DFT results

SiO2 (C2221)
functional: r²SCAN+D3(BJ)
static relative permittivity: 3.9
lab value: SiO2 (amorphous, silica glass): static permittivity = 3.8 (298 K)

IrAuS2 (#194)
functional: r²SCAN
static relative permittivity: 11.1

NaAlH4 (Cmcm), on the lattice of NaGaH4
functional: r²SCAN+D3(BJ)
static relative permittivity: 6.0

SrCr2(P2O7)2 (P-1)
functional: r²SCAN+U and HSE06
static relative permittivity: 8.4

Pd(O2)F2 (P-1)
functional: r²SCAN and r²SCAN+rVV10
static relative permittivity: 8.6

Ca2Al6O11 (Pnnm)
functional: PBE0
static relative permittivity: 13.6

ordered Mg0.5Zn0.5Te (#115)
functional: HSEsol
static relative permittivity: 8.6

ZnAg2GeTe4 (#82)
functional: r²SCAN and r²SCAN+rVV10
static relative permittivity: 13.7

Ca2CoSbO6 (P21/c)
functional: r²SCAN+U and HSE06
static relative permittivity: 19.9

BiLaRb2Te4 (#10), on the lattice of Cs2LaBiTe4
functional: GGA-PBEsol
static relative permittivity: 23.4

AgRbO (#139)
functional: r²SCAN
static relative permittivity: 6.0

LuNaTe2 (#194)
functional: GGA-PBEsol
static relative permittivity: 16.2

SrS3 (P-421m)
functional: GGA-PBEsol
static relative permittivity: 14.2

Ag2GaAlO4 (Pmma)
functional: GGA-PBEsol
remark: doubtful
static relative permittivity: 11.1

orthorhombic LuLaO3
functional: GGA-PBEsol
static relative permittivity: 35.1
lab value: static permittivity = 22 (perovskite, single crystal)

S4I2O15 (#1)
functional: r²SCAN and r²SCAN+rVV10
static relative permittivity: 8.6

LiOH (#129)
functional: r²SCAN and r²SCAN+rVV10
static relative permittivity: 6.2

WLuO4 (#2)
functional: r²SCAN+U+rVV10
static relative permittivity: 24.4

MgCa2Si2O7 (#14)
functional: r²SCAN
static relative permittivity: 12.1
lab value: MgCa2Si2O7 (P-421m): static permittivity = 8 (along c, 295 K, capacitance)

orthorhombic PbTl3Br5
functional: r²SCAN and r²SCAN+rVV10
static relative permittivity: 23.8

SnMgBaTe3 (#11)
functional: r²SCAN and r²SCAN+rVV10
static relative permittivity: 20.1

BeSiAsP (I212121)
functional: r²SCAN
static relative permittivity: 10.2

ordered Cs0.6Li0.4I (#44)
functional: GGA-PBEsol
static relative permittivity: 7.8

BaCdP2O7 (P-1)
functional: r²SCAN
static relative permittivity: 9.7

HfK2TeO6 (#225)
functional: LDA+U
static relative permittivity: 16.3

Na2GeMoN4 (I-4), +1.6% uniaxial strain along [001]
functional: r²SCAN
static relative permittivity: 12.4

triclinic perovskite NiBiO3
functional: r²SCAN+U and PBEsol+U
static relative permittivity: 25.9

CdC2O4 (P21/c)
functional: r²SCAN
static relative permittivity: 6.8

ZnGeTe2 (#122)
functional: r²SCANh
static relative permittivity: 18.3

CaCu2O2 (I41/amd)
functional: r²SCAN
static relative permittivity: 22.1

RbKLi2Se2 (P4mm), +1.5% biaxial strain in the (110) plane
functional: r²SCAN+D3(BJ)
static relative permittivity: 8.0

VZn2O4 (#74)
functional: r²SCAN+U and HSE06
static relative permittivity: 19.2